First-principles data

crystal; space group; method; bulk modulus [GPa]; expt.
CaInAlCl6; P312; LDA; 23; -
CoGa2F9; C2/m; r²SCAN+U; 111; -
MgAg2PbS4; P-42m; PBEsol; 58; -
BaPt2Sn; Pmmn; r²SCAN; 63; -
w-boron nitride; P6_3mc; r²SCAN; 392; bulk modulus 375 GPa (synchrotron powder diffraction in a diamond anvil cell to 66 GPa)
ZnCN2; R-3m; PBEsol; 123; -
manganese monosilicide (MnSi); Pm-3m; SevenNet-l3i5 (machine-learned potential); 163; MnSi (P213): bulk modulus 167 GPa (X-ray diffraction in a diamond anvil cell)
Sr5Ca2Sn3N2; Cmmm; r²SCAN; 43; -